{"compound": "RbCmSiS₄", "space_group": "Pnma, #62", "method": "r²SCAN+rVV10", "mean net atomic charge of Rb from Bader analysis [e]": 0.85, "mean net atomic charge of curium from Bader analysis [e]": 1.89, "mean net atomic charge of Si from Bader analysis [e]": 2.71, "mean net atomic charge of S from Bader analysis [e]": -1.36}
{"compound": "Mo", "experiment": "plasma energy = 7.5 eV; Mo (Im-3m): product of resistivity and mean free path = 7.7 10⁻¹⁶ Ω m² (film, 295 K, by Fuchs' model, Fuchs-Sondheimer fit of resistivity against thickness)", "method": "r2SCAN", "N(E) within ~0.4 eV of EF [states/eV per atom]": 0.613, "isotropically averaged Drude plasma energy [eV]": 8.665, "orientationally averaged ρλ figure of merit [10⁻¹⁶ Ω m²]": 6.248}
{"compound": "KCN", "space_group": "Pmmn", "experiment": "KCN (cubic, Fm-3m): bulk modulus = 14.3 GPa (single crystal, 298 K, derived from single-crystal elastic constants)", "method": "PBE+D3, Reuss's bound, as under hydrostatic pressure", "B0 [GPa]": 16}
{"compound": "Hf₂O₆RbSc", "space_group": "P4/mmm, #123", "method": "HSE06", "calculated bandgap [eV]": 2.98}
{"compound": "OSeTh", "space_group": "P4/nmm, #129", "system": "hole-type charge carriers", "method": "r²SCAN + SOC", "remark": "The undoped crystal's own electrons and holes change the coefficient by 10 μV/K or more up to 10¹⁸ per cm³ at 900 K, and the second set's often at heavier doping and lower temperature too. Those values hang on the gap, and on giving electrons and holes the same relaxation time. r2SCAN usually makes a gap too narrow. HSE06 gives these bands a gap of 1.36 eV", "Seebeck coefficient at 900 K and a carrier concentration of 1e+18 cm⁻³ [uV/K]": 591, "Seebeck coefficient at 900 K and a carrier concentration of 1e+19 cm⁻³ [uV/K]": 409, "Seebeck coefficient at 900 K and a carrier concentration of 1e+20 cm⁻³ [uV/K]": 226, "Seebeck coefficient at 900 K and a carrier concentration of 1e+21 cm⁻³ [uV/K]": 85}
{"compound": "Au₅In", "space_group": "C2/m, #12", "method": "r2SCAN", "mean imaginary dielectric constant ε₂ due to interband transitions at wavelengths of 800 to 2500 nm": 20}
{"compound": "NiRuScY", "space_group": "F4̄3m, #216", "method": "r2SCAN", "Bader volume averaged over Y sites [Å3]": 14.2, "Bader volume averaged over Sc sites [Å3]": 11.1, "Bader volume averaged over Ni sites [Å3]": 19.6, "Bader volume averaged over Ru sites [Å3]": 25.9}
{"compound": "CsS₂Tb", "space_group": "P6₃/mmc, #194", "method": "DD-r²SCANH", "remark": "4f levels left out", "calculated bandgap [eV]": 3.76}
{"compound": "BaPdSi₃", "space_group": "I4mm, #107", "method": "r2SCAN", "shear modulus G [GPa]": 47.1, "E [GPa]": 118, "Poisson ratio": 0.26, "density [g/cm3]": 5.46, "B [GPa]": 80.9, "universal anisotropy index A^U": 0.22}
{"compound": "La2Rh3Cu7", "space_group": "P2/m", "method": "r2SCAN", "La 5d partial density of states at the Fermi level per eV per La atom": 0.35, "La 4f partial density of states at the Fermi level per eV per La atom": 0.044, "Rh 4d partial density of states at the Fermi level per eV per Rh atom": 0.56, "Cu 3d partial density of states at the Fermi level per eV per Cu atom": 0.097}
{"compound": "F₆GaNaTl₂", "space_group": "P3̄m1, #164", "method": "PBEsol", "lowest ω_opt(Γ) (< 0 if imaginary) [cm^-1]": 25.02, "average electronic part of the relative permittivity": 2.558, "n∞ (orientational average)": 1.599, "refractive index difference ne − no": -0.157}
{"compound": "Ga₃InSr₂", "space_group": "Fmmm, #69", "method": "r2SCAN", "wavelength of the dip in reflectivity [nm]": 510, "reflectance at the dip [%]": 33}
{"compound": "cubic CsSnBr3", "space_group": "Pm-3m", "system": "holes", "method": "HSE06 + SOC", "Seebeck coefficient at room temperature and a carrier concentration of 1e+18 cm⁻³ [uV/K]": 134, "Seebeck coefficient at room temperature and a carrier concentration of 1e+19 cm⁻³ [uV/K]": 46}
{"compound": "B₃Li₃Nd₂O₉", "space_group": "P2₁/c, #14", "method": "r2SCAN", "effective mass of holes at 3° to the ab-plane normal [m₀]": 1.4, "m*h,b [m₀]": 1.6, "mh* (3° from a) [m₀]": 29}
{"compound": "AgCl₆K₅", "space_group": "C2/m, #12", "method": "r²SCAN+rVV10", "formation enthalpy [eV per atom]": -1.99}
{"compound": "Mg₄RhZn₃", "space_group": "P4/mmm, #123", "method": "r2SCAN", "number of 4d electrons per rhodium atom in filled states": 9.0, "Rh 4d-band center vs. EF (occupied states) [eV]": -2.16, "number of 3d electrons per zinc atom in filled states": 10, "Zn 3d-band center vs. EF (occupied states) [eV]": -7.70}
{"compound": "As₈Ga₇In", "space_group": "F4̄3m, #216", "system": "Mg_In defect, in the growth that favours it most", "method": "r²SCAN with HSE06 band edges", "E_form (EF at midgap) [eV]": 0.37}
{"compound": "Ce₄NpO₁₀", "space_group": "I4/mmm, #139", "method": "r²SCAN shifted to the HSE06 gap", "ordinary refractive index at 589 nm": 2.65, "index of refraction along c at a wavelength of 589 nm": 2.87}
{"compound": "KLiReBr6", "space_group": "P-31c", "method": "r²SCAN+rVV10", "Vzz(Br) [×10²¹ V/m²]": 33.1, "ηQ(Br)": 0.15, "magnitude of the Br quadrupole coupling constant [MHz]": 247, "Br NQR frequency ν_NQR (highest line) [MHz]": 124}
{"compound": "Gd3CoGe2", "space_group": "Pnma", "method": "r2SCAN", "mean formation energy of a set of vacancies [eV]": 1.87}
{"compound": "TiTaBi2", "space_group": "P4/nmm", "method": "r²SCAN+rVV10", "magnetic moment per atom [μB per atom]": 0.00}
{"compound": "Ag₂BaIn₂Mg", "space_group": "P3̄m1, #164", "method": "PBEsol", "formation enthalpy [eV per atom]": -0.30}
{"compound": "BrCa₂FeO₃", "space_group": "P4/nmm, #129", "method": "r²SCAN+U+rVV10", "magnetic moment per atom [μB per atom]": 0.00}
{"compound": "GeTe₂", "space_group": "P2₁/c, #14", "method": "r²SCAN+rVV10", "magnetic moment per atom [μB per atom]": 0.00}